At the r2SCAN level, In4CuIr [I4/mcm] shows an imaginary part of the interband dielectric function at 3 eV of 17 and an imaginary part of the interband dielectric function at 5 eV of 7.4.
At the r2SCAN level, ScCo2Sb [Fm-3m] (remark: metallic, and in good metals electrons carry most of the heat) shows a K/G of 1.84, a P-wave velocity V_P of 5.63 km/s, a transverse acoustic velocity of 3.17 km/s, a mean acoustic wave velocity of 3.52 km/s, a Debye temperature of 427 K and a κ_min of 1.1 W/m-K.
At the r2SCAN level, ReCd3Na3O8 [R-3m] shows an energy above the convex hull of 63 meV per atom, a cohesive energy of the solid of 4.05 eV atom⁻¹, a calculated density of 5.81 g/cc and a heat of formation with spin-orbit effects included of -1.600 eV atom⁻¹.
At the r²SCAN+rVV10 level, C6H15Cl3N3Sc [P2_1/m] shows a bulk modulus K of 10 GPa.
At the rVV10 level, MoHfTaS6 [P3m1] shows a calculated density of 5.920 g/cc, a mean nearest-neighbor separation of 2.506 Å, an a of 3.382 Å, a lattice constant c of 18.34 Å and an average of the 6 shortest interatomic distances from the Hf site of 2.539 Å.
At the r²SCANh level, Sr3Bi2 [P-3m1] shows a calculated bandgap of 1.0 eV.
At the HSE06 level, ZrRb2Cl4Br2 [I4/mmm] (remark: doubtful) shows an effective mass of electrons of 1.65 m₀.
According to r2SCAN, Sc4GeSiC [Cmcm] has a 3p-projected electron count per Si site in the occupied bands of 3.5, a band center ε_3p − E_F of occupied Si states of -2.18 eV, a 2p-projected electron count per C site in the occupied bands of 3.4 and a band center ε_2p − E_F of occupied C states of -2.94 eV.
According to r2SCAN, pyrochlore Ir2Pb2O7 has a V_zz at the Pb nucleus of -26.0 ×10²¹ V/m² and a η_Q(Pb) of 0.00.
According to HSE06+D3, AuN5O14 [P2_1/c] has a formation energy per atom of -0.1 eV atom⁻¹.
According to r2SCAN, InRuNiSc [F-43m] has a Bader volume averaged over Sc sites of 10.0 Å3, a Bader volume averaged over Ni sites of 15.5 Å3, a Bader volume averaged over Ru sites of 20.6 Å3 and a Bader volume averaged over In sites of 16.9 Å3.
According to r2SCAN, CoAgK2Cl6 [P-3m1] has a bulk modulus K of 15 GPa.
According to vdW-DF-cx, SrMgAl4 [P6/mmm] has a density of states within about 0.2 eV of the Fermi energy of 0.490 states/eV per atom.
At the r²SCAN+U level, TiNiNa2O4(011) [P2/c] shows a surface energy per unit area of 1.0 J m⁻².
At the r²SCAN+rVV10 level, C8H11N5O4 [P-1] shows a hole effective mass at 5° from the b axis of 15 m₀.
At the r²SCAN+rVV10 level, Mg2P2Se6 [R-3] (calculated at 600 K) shows a lattice thermal conductivity of 2.3 W/m-K, a k_L (no isotope scattering) of 2.3 W/m-K, a lattice thermal conductivity at a grain size of 100 nm of 1.8 W/m-K, a thermal diffusivity due to phonons of 1.4 mm²/s, a C_V per unit volume of 1.69 MJ/(m³ K) and a heat-capacity-weighted anharmonic linewidth (% of frequency) of 3.9.
At the r²SCAN+rVV10 shifted to the HSE06 gap level, FrBrCl2 [R-3m] shows a refractive index for 589 nm light polarised normal to the c axis of 1.67 and a c-axis refractive index at 589 nm of 2.57.
At the HSE06 + SOC level, wurtzite InSb [P6_3mc] shows a σ_aa/τ at zero doping and T = 300 K of 0.049 ×10¹⁸ per Ω m s, a σ_aa/τ at zero doping and T = 600 K of 0.39 ×10¹⁸ per Ω m s, a σ_aa/τ at zero doping and T = 900 K of 0.96 ×10¹⁸ per Ω m s, an undoped electrical conductivity over relaxation time along the c axis at room temperature of 0.044 ×10¹⁸ per Ω m s, an undoped electrical conductivity over relaxation time along the c axis at 600 K of 0.38 ×10¹⁸ per Ω m s and an undoped electrical conductivity over relaxation time along the c axis at 900 K of 0.95 ×10¹⁸ per Ω m s.
Experimentally, ScB2 (P6/mmm) has a formation enthalpy of -307 kJ/mol (298 K, solute-solvent drop calorimetry). At the PBEsol level, AlB2-type ScB2 shows a formation energy per atom of -0.9 eV atom⁻¹.
According to r2SCAN, Mo5NbTa2 [I4/mmm] (remark: metallic, and in good metals electrons carry most of the heat) has an electron thermal conductivity k_e at room temperature (WF law) of 160 W/m-K, a K/G of 2.48, a P-wave velocity V_P of 5.65 km/s, a transverse acoustic velocity of 2.89 km/s, a mean acoustic wave velocity of 3.24 km/s, a Debye temperature of 380 K and a κ_min of 0.99 W/m-K.
At the r2SCAN level, AlTaFe2 [P4/mmm] shows a formation energy per atom of -0.2 eV atom⁻¹.
In the lab, InMg (P4/mmm) shows a volume of 23.03 Å³/atom (diffraction). At the r2SCAN level, InMg [Cm] shows a mean atomic volume of 23 Å³ per atom.
According to r²SCAN with HSE06's shift, amorphous As23Te11Se66 (remark: a learned potential made the glass; this method failed a lab check: Tauc gap, between like materials) has a calculated E_g (Tauc) of 1.332 eV.
According to r2SCAN, CaRuRh2Ga4 [R-3m] has a single-crystal elastic constant C11 of 234 GPa, a single-crystal elastic constant C12 of 100 GPa, a single-crystal elastic constant C13 of 52.7 GPa, a single-crystal elastic constant C33 of 120 GPa, a single-crystal elastic constant C44 of 54.6 GPa and a single-crystal elastic constant C14 of -24.7 GPa.
At the DD-RSH-CAM level, Pt on Ga's site in zinc-blende GaAs [F-43m] shows a free-to-bound emission linewidth at room temperature (hole capture in charge state -1) of 0.25 eV.
At the PBEsol level, In2MgSiO6 [R3] shows an effective mass of electrons of 0.28 m₀.
According to r²SCAN shifted to the HSE06 gap, NaGeAsO5 [C2/c] has an index of refraction at 3° to the a-axis for a wavelength of 589 nm of 1.83, an index of refraction along b at a wavelength of 589 nm of 1.85 and a principal refractive index at 589 nm (axis nearly normal to the ab plane) of 1.87.
At the r2SCAN level, InGeF7 [P21] shows an electron–LO-phonon coupling constant α_e of 3.55, an E_b (electron polaron) of 176 meV, an electron polaron effective mass of 0.98 m₀, a hole Fröhlich coupling constant of 15.6 and an average longitudinal optical (LO) phonon energy of 47 meV.
At the r2SCAN level, NbLaB4 [P6/mmm] shows an imaginary part of the interband dielectric function at 0.5 eV of 32, an imaginary part of the interband dielectric function at 0.75 eV of 33, an imaginary part of the interband dielectric function at 1 eV of 36, an imaginary part of the interband dielectric function at 1.25 eV of 32, an imaginary part of the interband dielectric function at 1.5 eV of 27 and an imaginary part of the interband dielectric function at 2 eV of 24.
According to r2SCAN, Ga2AuHf [P4/mmm] has a 5d-projected electron count per Hf site in the occupied bands of 3.3, a band center ε_5d − E_F of occupied Hf states of -2.71 eV, a 5d-projected electron count per Au site in the occupied bands of 9.5, a band center ε_5d − E_F of occupied Au states of -5.31 eV, a 4s-projected electron count per Ga site in the occupied bands of 1.1 and a band center ε_4s − E_F of occupied Ga states of -6.75 eV.
According to r2SCAN, AlGa4Au3Y2 [P-4m2] has a calculated bandgap of 0.0 eV.
At the r²SCAN + SOC level, WCu2Se4 [P-42m] (remark: The undoped crystal's own electrons and holes change the coefficient by 10 μV/K or more up to 10¹⁸ per cm³ at 900 K, and the second set's often at heavier doping and lower temperature too. Those values hang on the gap, and on giving electrons and holes the same relaxation time. r2SCAN usually makes a gap too narrow. HSE06 gives these bands a gap of 1.59 eV) shows a σ/τ at zero doping and T = 600 K of 0.00034 ×10¹⁸ per Ω m s and a σ/τ at zero doping and T = 900 K of 0.019 ×10¹⁸ per Ω m s.